{"formula": "Nb6Co16Ge7 (Mg6Cu16Si7 type, Fm-3m, Z = 4)", "source": "measured", "cell volume V [Å³]": 1519}
{"formula": "TaB (Cmcm, 8 atoms per cell, polycrystal, X-ray diffraction)", "source": "measured", "cell volume V [Å³]": 89.58}
{"formula": "SmBi (NaCl type, Fm-3m, Z = 4)", "source": "measured", "cell volume V [Å³]": 257.5}
{"formula": "Sm2Sn2O7 (pyrochlore, Fd-3m, 88 atoms per cell)", "source": "measured", "cell volume V [Å³]": 1160}
{"formula": "Ba2InIrO6 (P-3m1, 30 atoms per cell, diffraction)", "source": "measured", "cell volume V [Å³]": 436.9}
{"formula": "UMo13P9 (P-6m2, 23 atoms per cell, diffraction)", "source": "measured", "cell volume V [Å³]": 335.1}
{"formula": "TiH2 (fcc, Fm-3m, 12 atoms per cell, made under electron beam, 1 Mrad/s, X-ray diffraction)", "source": "measured", "cell volume V [Å³]": 88.78}
{"formula": "Zr9Ni11 (I4/m, Z = 2, diffraction)", "source": "measured", "cell volume V [Å³]": 645.2}
{"formula": "ZnC6O4N18H18Cl2 (P3, Z = 1, 296 K, diffraction)", "source": "measured", "cell volume V [Å³]": 475.8}
{"formula": "CoGa5U (HoCoGa5 type, P4/mmm, Z = 1, diffraction)", "source": "measured", "cell volume V [Å³]": 120.7}
{"formula": "C7H7Br (P21, Z = 2, 150 K, diffraction)", "source": "measured", "cell volume V [Å³]": 336.9}
{"formula": "LiTiSe2 (P-3m1, 4 atoms per cell, powder X-ray diffraction)", "source": "measured", "cell volume V [Å³]": 74.01}
{"formula": "BiI3 (R-3, hexagonal axes, 24 atoms per cell, polycrystal)", "source": "measured", "cell volume V [Å³]": 1012}
{"formula": "PaCl5 (C2/c, Z = 4, diffraction)", "source": "measured", "cell volume V [Å³]": 729.1}
{"formula": "CrSe (NiAs type, P63/mmc, Z = 2, composition may deviate from nominal)", "source": "measured", "cell volume V [Å³]": 70.6}
{"formula": "Ag5Zn8 (D8_2, I-43m, Z = 4)", "source": "measured", "cell volume V [Å³]": 817.7}
{"formula": "PdMn3N (cubic antiperovskite, Pm-3m, 5 atoms per cell)", "source": "measured", "cell volume V [Å³]": 63}
{"formula": "GdAsO4 (I41/amd, 24 atoms per cell, diffraction)", "source": "measured", "cell volume V [Å³]": 323.2}
{"formula": "K2V2CoO7 (P-421m, Z = 2, powder X-ray diffraction)", "source": "measured", "cell volume V [Å³]": 398.6}
{"formula": "Na3Li3Co2F12 (Ia-3d, Z = 8, diffraction)", "source": "measured", "cell volume V [Å³]": 1873}
{"formula": "H3CN2O (P21/c, 28 atoms per cell, 293 K, diffraction)", "source": "measured", "cell volume V [Å³]": 246}
{"formula": "LuPd (Pm-3m, Z = 1, diffraction)", "source": "measured", "cell volume V [Å³]": 40.07}
{"formula": "Sn4P3 (Bi3Se4 type, R-3m, hexagonal axes, 21 atoms per cell, XRD)", "source": "measured", "cell volume V [Å³]": 481}
{"formula": "BaCINO (Pnma, 20 atoms per cell, 298 K, powder X-ray diffraction)", "source": "measured", "cell volume V [Å³]": 470.5}
{"formula": "AsPd2 (Cmc21, 24 atoms per cell, diffraction)", "source": "measured", "cell volume V [Å³]": 359.4}
{"formula": "AlBr3 (P21/c, 16 atoms per cell, 293 K, diffraction)", "source": "measured", "cell volume V [Å³]": 546.5}
{"formula": "K2ThTe3O12 (Pnma, Z = 4, 293 K, diffraction)", "source": "measured", "cell volume V [Å³]": 1049}
{"formula": "InPd5Se (P4/mmm, Z = 1, powder diffraction)", "source": "measured", "cell volume V [Å³]": 113.4}
{"formula": "Rb3Mn2Cl7 (Sr3Ti2O7 type, I4/mmm, 24 atoms per cell, X-ray powder diffraction)", "source": "measured", "cell volume V [Å³]": 669.2}
{"formula": "Al (face-centered cubic, Fm-3m, 4 atoms per cell)", "source": "measured", "cell volume V [Å³]": 66.41}
{"formula": "C8H7NO3S (P21/m, 40 atoms per cell, 173 K, diffraction)", "source": "measured", "cell volume V [Å³]": 428.7}
{"formula": "CON6 (Pnma, Z = 4, 150 K, diffraction)", "source": "measured", "cell volume V [Å³]": 434.5}